DFT results

At the MACE-MPA-0 (machine-learned potential) level, tetragonal WRu2Ga (space group P4/mmm) (remark: without LO-TO splitting) shows a highest optical phonon frequency at Γ of 193 1/cm.
At the HSE06 hybrid DFT level, orthorhombic Ag3PS4 (silver thiophosphate) (space group Pmn21) (remark: without LO-TO splitting) shows a highest optical phonon frequency at Γ of 550 1/cm.
At the rVV10 level, monoclinic C6H15N3O7 (space group P21) (at 3 GPa) (remark: without LO-TO splitting) shows a highest optical phonon frequency at Γ of 3361 1/cm.
At the DFT (PBEsol) level, rhombohedral TiScBr6 (space group R-3) (remark: without LO-TO splitting) shows a highest optical phonon frequency at Γ of 256 1/cm.
At the HSE06 hybrid DFT level, hexagonal YRh2Zn3 (space group P6/mmm) (remark: without LO-TO splitting) shows a highest optical phonon frequency at Γ of 261 1/cm.
According to DFT-LDA, monoclinic BiSeBr (bismuth selenobromide) (space group P21/m) (under +2.25% shear between [010] and [100]) (remark: without LO-TO splitting) has a highest optical phonon frequency at Γ of 186 1/cm. Measurements on BiSeBr (Pnma) find a highest zone-centre phonon of 180 cm⁻¹ (film, Raman).
According to PET-MAD-S 1.6 (machine-learned potential), rhombohedral AgI3 (space group R-3m) (remark: without LO-TO splitting) has a highest optical phonon frequency at Γ of 134 1/cm.
According to rVV10, 1T-vanadium diselenide (under +1.5% shear between [1-100] and [11-20]) (remark: without LO-TO splitting) has a highest optical phonon frequency at Γ of 308 1/cm.
At the CHGNet 0.3.0+D3(BJ) (machine-learned potential) level, rhombohedral As2SSe2 (space group R-3m) (+3% biaxial strain parallel to (0001), zero out-of-plane strain) (remark: without LO-TO splitting) shows a highest optical phonon frequency at Γ of 226 1/cm.
According to r2SCAN meta-GGA, Mg2GaVO6 (space group R3) (remark: without LO-TO splitting) has a highest optical phonon frequency at Γ of 789 1/cm.
At the PET-MAD-S 1.6 (machine-learned potential) level, tetragonal KGaPo2 (space group I4/mcm) (remark: without LO-TO splitting) shows a highest optical phonon frequency at Γ of 213 1/cm.
At the r2SCAN meta-GGA level, Ca3BiO3Cl3 (space group Pnma) (remark: without LO-TO splitting) shows a highest optical phonon frequency at Γ of 614 1/cm.
At the DFT (PBEsol) level, In2GaAl2P5 (space group R3m) (remark: without LO-TO splitting) shows a highest optical phonon frequency at Γ of 446 1/cm.
According to PET-OMat-S+D3(BJ) (machine-learned potential), CsRbCd2As2 (space group P-3m1) (remark: without LO-TO splitting) has a highest optical phonon frequency at Γ of 187 1/cm.
At the PET-MAD-S 1.6 (machine-learned potential) level, orthorhombic Hg2Mg2S3Se (space group Pmm2) (in the unit cell of Cd2Mg2S3Se) (remark: without LO-TO splitting) shows a highest optical phonon frequency at Γ of 367 1/cm.
At the DFT-LDA level, BeCdGe2As4 (space group I-4) (remark: without LO-TO splitting) shows a highest optical phonon frequency at Γ of 497 1/cm.
According to DFT (PBEsol), tetragonal PdRu8 (space group I4/mmm) (remark: without LO-TO splitting) has a highest optical phonon frequency at Γ of 250 1/cm.
According to PET-OMat-S (machine-learned potential), monoclinic In5GaAs2Sb4 (space group Cm) (remark: without LO-TO splitting) has a highest optical phonon frequency at Γ of 212 1/cm.
At the PET-OMAD-S (machine-learned potential) level, orthorhombic Ba2MgCd3Ge4 (space group C222) ((001) in-plane biaxial strain of +1%) (remark: without LO-TO splitting) shows a highest optical phonon frequency at Γ of 228 1/cm.
At the r2SCAN meta-GGA level, β-BaCu2S2 (uniaxially strained by -0.75% along [110]) (remark: doubtful: the differences between the cells may be largely numerical noise or rounding; without LO-TO splitting) shows a highest optical phonon frequency at Γ of 297 1/cm.
According to DFT (PBEsol), tetragonal SrCu2SiS4 (space group I-42m) (+3.6% biaxial strain parallel to (001), zero out-of-plane strain) (remark: without LO-TO splitting) has a highest optical phonon frequency at Γ of 479 1/cm.
At the SevenNet-0 (machine-learned potential) level, NaAgPtF6 (space group P312) (remark: without LO-TO splitting) shows a highest optical phonon frequency at Γ of 508 1/cm.
At the HSE06 hybrid DFT level, monoclinic Pb2Cd2S3Te (space group Cm) (uniaxial [010] strain of +1.6%, laterally clamped) (remark: without LO-TO splitting) shows a highest optical phonon frequency at Γ of 235 1/cm.
According to r2SCAN meta-GGA, rhombohedral NdAlH6 (space group R-3m) (remark: has imaginary modes; without LO-TO splitting) has a highest optical phonon frequency at Γ of 1722 1/cm.